{"formula": "orthorhombic LaInO₃", "sg": "Pnma, No. 62", "xc": "GGA-PBEsol", "volume [Å³ per atom]": 13.9, "expt.": "volume = 13.97 Å³/atom (295 K, diffraction)"}
{"formula": "PoSe2", "sg": "P-3m1", "xc": "HSE06+D3", "formation energy [eV per atom]": -0.11}
{"formula": "Sc₃Ag₄", "sg": "I4/mmm, No. 139", "case": "(001) face, Sc-terminated, with Ag, Ag, Sc and Ag beneath", "xc": "r²SCAN", "surface energy [J/m²]": 1.38}
{"formula": "MnAu6Al", "sg": "I4/mmm", "xc": "r²SCAN", "states at Fermi level with spin-orbit coupling [per eV per atom]": 0.28}
{"formula": "CaScIrPt", "sg": "Amm2, No. 38", "case": "lattice fixed to that of CaLaIrPt", "xc": "TM", "density of states within about 0.2 eV of the Fermi level [states/eV per atom]": 0.592, "mean Fermi velocity [10⁵ m/s]": 2.052}
{"formula": "Ni₅SiTe₂", "sg": "I4/mmm, No. 139", "xc": "r²SCAN", "net magnetic moment [μB per atom]": 0.00}
{"formula": "Sc2Ru3Sn", "sg": "Cmmm", "xc": "r²SCAN", "calculated band gap with spin-orbit coupling [eV]": 0.00}
{"formula": "monoclinic Cu₂SiS₃", "xc": "TASK", "calculated widest gap near the Fermi level [eV]": 2.167, "calculated gap between filled and empty levels [eV]": 2.167, "expt.": "band gap = 2.56 eV (powder)"}